DFT results

crystal; symmetry; system; experiment; method; remark; result
LaZrO2; P2/c; -; -; r2SCAN; -; "maximum magnetic moment on an individual atom 0.04 μB; magnetisation μ_0M 0.01 T; spin polarization ratio at the Fermi energy (absolute value) 8 %"
MoCoSi; Pnma; -; -; mBEEF; -; calculated bandgap energy 0.00 eV
TiIrRuSn; I-4m2; -; -; AM05; -; cell volume per atom 15.3 Å³/atom
tetragonal CuZn₃; I4/mmm, no. 139; -; -; r2SCAN+SOC; -; "density of states within about 0.2 eV of the Fermi energy 0.219 states/eV per atom; ⟨v_F⟩ 11.70 10⁵ m/s"
rock-salt zinc telluride; -; -; ZnTe (F-43m): volume 28.08 Å³/atom (diffraction); PBEsol; -; cell volume per atom 22.6 Å³/atom
trigonal BiNiTeO₆; P3̄1c, no. 163; (101̄0) surface plane, terminated by Ni (out of NiTe) over 2 O, 2 O, Te (out of NiTe) and Bi₂O₄; -; r2SCAN; -; displacement of surface nickel atoms away from the middle of the slab -0.39 Å
LaGaO₃/SrSnO₃ heterostructure, (001) orientation, at the in-plane lattice constant of KTaO₃; -; -; -; a dielectric-dependent hybrid + SOC; -; "valence band offset ΔE_v (positive if lower in SrSnO₃) 0.698 eV; calculated energy gap of LaGaO₃ 5.46 eV; calculated energy gap of SrSnO₃ 4.53 eV"
cubic Nb₃Cu; Pm3̄n, no. 223; -; -; PBEsol; -; bulk elastic modulus 184 GPa
rhombohedral Cd₂InPaO₆; R3, no. 146; -; -; r2SCAN; -; CBM effective mass 0.49 m_e
cubic Ba₂EuReO₆; Fm3̄m, no. 225; (111) surface plane, terminated by a half-occupied layer of Eu over Ba; -; r2SCAN; -; surface energy σ 1.04 J/m²
orthorhombic Cs₃NbTe₂S₂; Fmm2, no. 42; -; -; r2SCAN+rVV10; -; "bandgap pressure coefficient α_P -19.2 meV/GPa; calculated band-gap deformation potential dE_g/d ln V 0.28 eV; calculated volume deformation potential of the minimum direct band gap 0.04 eV; bulk modulus B 14.4 GPa"
rhombohedral MgFe₃Rh₄; R3̄m, no. 166; -; -; r2SCAN; metallic, and in good metals electrons carry most of the heat; "bulk modulus divided by modulus of rigidity 1.86; longitudinal sound velocity v_L 5.98 km s⁻¹; transverse elastic wave velocity v_t 3.35 km s⁻¹; Debye velocity 3.72 km s⁻¹; T_D 464 K; lower limit of lattice thermal conductivity 1.2 W/m-K"